composition	unit-cell volume (lab-measured) [Å³]
FeH12C2N2Cl4 (Pccn, 84 atoms per cell, 160 K, diffraction)	987.5
Co3Sn2S2 (shandite, R-3m, hexagonal axes, Z = 3, single crystal, hexagonal setting, diffraction)	329
TaB2 (P6/mmm, 3 atoms per cell, diffraction)	26.44
YSF (P63/mmc, 12 atoms per cell, diffraction)	238.5
EuCu2Ge2 (I4/mmm, Z = 2, 298 K, powder X-ray diffraction)	183.3
TbBi (NaCl type, Fm-3m, Z = 4)	247.7
Rb3TaO8 (I-42m, Z = 2, diffraction)	402.2
Sc3AlC (perovskite, Pm-3m, Z = 1)	89.92
U3Si (D0c type, I4/mcm, Z = 4)	315.8
LiMn2O4 (Fd-3m, 56 atoms per cell, diffraction)	558.7
P2Pd3S8 (P-3m1, Z = 1, diffraction)	293
Pr3TaO7 (Cmcm, Z = 4, 295 K, neutron powder diffraction)	633.7
Mn2As (P4/nmm, Z = 2, diffraction)	89.18
Ca (Fm-3m, 4 atoms per cell, 298 K, diffraction)	175.7
MnAs (Pnma, 8 atoms per cell, diffraction)	133.8
TiF2 (fluorite, Fm-3m, 12 atoms per cell)	137.1
CaNa3AlMg3F14 (coulsellite, R-3m, hexagonal axes, 66 atoms per cell)	781.3
CoF2 (P42/mnm, 6 atoms per cell, diffraction)	70.09
Ho2CoGa8 (tetragonal Ho2CoGa8 type, P4/mmm, 11 atoms per cell, 300 K, powder XRD)	195.7
Mn8S2Be6Si6O24 (helvite, P-43n, 46 atoms per cell)	569.9
HgBa2Ca2Cu3O8 (HBCCO-1223, P4/mmm, 16 atoms per cell, 298 K, partly Tl-substituted, excess oxygen, neutron diffraction)	234.4
H11C3IN2 (P21/c, 68 atoms per cell, 100 K, diffraction)	717.2
KF (rock-salt, Fm-3m, Z = 4, 298 K)	153.1
C2O2N2Cl (P21/c, Z = 8, 150 K, diffraction)	781.8
Cs2HgPdCl6 (I4/mmm, Z = 2, diffraction)	600.6
BaTiSi3O9 (P-6c2, 28 atoms per cell, diffraction)	366.3
Ag2Cu2O3 (I41/amd, 28 atoms per cell, powder X-ray diffraction)	370.2
UBe13 (Fm-3c, 112 atoms per cell, diffraction)	1083
V2Ni3O8 (Cmce, 52 atoms per cell, diffraction)	553.8
H12C5NClO (P21/c, 80 atoms per cell, 103 K, diffraction)	669.8
UWC2 (Pnma, Z = 4, 295 K, neutron powder diffraction)	199.7
GdInAu (P-62m, Z = 3, diffraction)	204.6